Q: What does r²SCAN give for Hf2BTe in R-3m?
A: The average QTAIM atomic volume of Hf is 14.1 Å3, the average QTAIM atomic volume of B is 17.7 Å3 and the average QTAIM atomic volume of Te is 29.8 Å3.

Measurements on Ce1 In5 Rh1 (P4/mmm) find a = 4.652, c = 7.544 Å (single crystal, single-crystal X-ray diffraction).
Q: What does RPBE give for Ce1 In5 Rh1 in P4/mmm?
A: The lattice parameter a is 4.766 Å and the unit cell dimension c is 7.659 Å.